Simulation summary

GGA-PBEsol predicts that Ba3SrSn4O12 [Pmm2, no. 25] (+1.2% uniaxial strain along [100]) (remark: doubtful) has a calculated band gap of 1.2 eV.
GGA-PBEsol gives KBiRu2O6 [Imm2, no. 44] (-4.5% uniaxial strain along [001]) a calculated band gap of 0.0 eV.
In the lab, Tl3SbS3 (R3m) shows a band gap of 1.8 eV. HSE06 hybrid DFT predicts that Tl3SbS3 [R3m, no. 160] has a calculated band gap of 2.0 eV.
Experiment gives Cs2AgBiBr6 (double perovskite, Fm-3m) at ambient pressure a band gap of 2.1 eV (indirect, approximate). GGA-PBE gives Cs2AgBiBr6 (cesium silver bismuth bromide) [Fm-3m, no. 225] (at 1.5 GPa) a calculated band gap of 1.2 eV.
In experiments on As2S3 (amorphous), the optical gap is 2.3 eV (approximate one-photon absorption edge). DD-r²SCANH with spin-orbit coupling gives As2S3 (arsenic trisulfide) [P2_1, no. 4] a calculated band gap of 2.9 eV.
r2SCAN meta-GGA gives KAgF2 [Fd-3m] a calculated band gap of 2.2 eV.
optB88-vdW predicts that Pb5SSe2Te2 [R3m] has a calculated band gap of 0.7 eV.
HSE06@PBE gives ordered Mg0.5Zn0.5Se [R3m, no. 160] a calculated band gap of 2.6 eV.
optB88-vdW predicts that Rb2PtS2 [Immm, no. 71] (+3% biaxial strain in the (001) plane) has a calculated band gap of 1.1 eV.
r2SCAN meta-GGA gives Cu2HgS2 [C2, no. 5] (no spin) a calculated band gap of 0.7 eV.
DFT-LDA predicts that Ti2N2O [Cmc2_1, no. 36] has a calculated band gap of 2.1 eV.
DD-r²SCANH with spin-orbit coupling gives Zn(NO3)2 (zinc nitrate) [R-3, no. 148] a calculated band gap of 6.5 eV.
r2SCAN meta-GGA predicts that Ni2GaO4 [Fd-3m, no. 227] has a calculated band gap of 0.0 eV.
r2SCAN meta-GGA predicts that K3Ni(CN)3 [P63/m] has a calculated band gap of 1.8 eV.
HSE06 hybrid DFT predicts that Cs3TaSe4 [Pnma, no. 62] has a calculated band gap of 3.3 eV.
HSE06 hybrid DFT predicts that K4BeP2 [R-3m, no. 166] has a calculated band gap of 1.9 eV.
WC gives LiIn2Ge [Fm-3m, no. 225] a calculated band gap of 0.0 eV.
r²SCAN+rVV10 predicts that LiOsWO6 [Pbcn, no. 60] has a calculated band gap of 0.7 eV.
r2SCAN meta-GGA gives BiZn2O2(PO4) [Pnma, no. 62] a calculated band gap of 3.4 eV.
As measured, BP (zinc blende, F-43m) has a band gap of 2.0 eV. HSE06 hybrid DFT gives BP (boron phosphide) [P-6m2, no. 187] a calculated band gap of 0.0 eV.
HSE06 hybrid DFT gives PbMg2SnO6 [R3] a calculated band gap of 3.2 eV.
r²SCAN+D3(BJ) predicts that Ag5CuSn2 [Pmm2] has a calculated band gap of 0.0 eV.
HSE06 hybrid DFT predicts that stannite CuZn2GaSe4 [I-42m] has a calculated band gap of 1.8 eV.
rVV10 gives L10 PdAg a calculated band gap of 0.0 eV.
HSE06 hybrid DFT gives BaAu2Se2 [I41/amd] a calculated band gap of 2.3 eV.
Experiment gives ScAs (Fm-3m) a band gap of 0 eV (metallic, no gap). optB88-vdW gives rock-salt scandium arsenide a calculated band gap of 0.0 eV.
HSE06 hybrid DFT gives Mg3OsH8 [P-3m1] a calculated band gap of 4.1 eV.
HSEsol gives Cs2Si2S5 [C2/c, no. 15] a calculated band gap of 4.3 eV.
HSE06 hybrid DFT gives K2LiCuF6 [Fm-3m, no. 225] a calculated band gap of 4.0 eV.
r2SCAN meta-GGA predicts that LiSr2RhH6 [Fm-3m] has a calculated band gap of 0.0 eV.
HSE06 hybrid DFT predicts that K2Mg2Si2O7 [P-31m, no. 162] has a calculated band gap of 7.1 eV.
revPBE gives Ag2Cd [R-3m, no. 166] a calculated band gap of 0.0 eV.